{"compound": "fluorite-type lutetium dihydride", "system": "pressurized to 8 GPa", "method": "r2SCAN meta-GGA", "calculated E_gap [eV]": 0.00, "lab value": "LuH2 (Fm-3m) at ambient pressure: band gap = 0 eV (a metal, no gap)"}
{"compound": "barium beryllium telluride BaBe₃Te₄", "space_group": "Ama2", "method": "HSE06 hybrid DFT", "calculated E_gap [eV]": 2.45}
{"compound": "perovskite LaZrO₂N", "method": "HSE06 hybrid DFT", "calculated E_gap [eV]": 2.84, "lab value": "band gap = 2.8 eV"}
{"compound": "zinc-blende InSb", "space_group": "F-43m", "method": "r2SCAN meta-GGA", "remark": "doubtful: the gap is so narrow that the bands may be crossed or inverted", "calculated E_gap [eV]": 0.11, "lab value": "band gap = 0.23 eV (zinc blende, literature experimental data extrapolated to 0 K)"}
{"compound": "strontium ruthenium silicide SrRuSi", "space_group": "P4/nmm", "method": "r2SCAN meta-GGA", "calculated E_gap [eV]": 0.00}
{"compound": "SrCaZrPtO₆", "space_group": "Pmmm", "method": "DFT-LDA", "calculated E_gap [eV]": 0.00}
{"compound": "Ti-Ta-Co-Cu compound TiTaCo₈Cu₂", "space_group": "R3m", "system": "uniaxial strain ε = -3% along [0001]", "method": "DFT (PBE)", "calculated E_gap [eV]": 0.00}
{"compound": "BaIBr₂", "space_group": "C2/m", "method": "HSE06 hybrid DFT", "calculated E_gap [eV]": 2.70}
{"compound": "wurtzite MgSe", "space_group": "P63mc", "system": "at 4.5 GPa", "method": "DFT (PBEsol)", "calculated E_gap [eV]": 2.83, "lab value": "MgSe (zincblende, F-43m) at ambient pressure: band gap = 4.0 eV"}
{"compound": "Cs₃Li₃TeSe₂", "space_group": "Pmmn", "method": "HSEsol", "calculated E_gap [eV]": 3.12}
{"compound": "YSeH", "space_group": "P-6m2", "method": "GW (G0W0@PBE)", "calculated E_gap [eV]": 2.39}
{"compound": "cesium sodium iodide CsNa₂I₃", "space_group": "Immm", "method": "HSE06 hybrid DFT", "calculated E_gap [eV]": 4.60}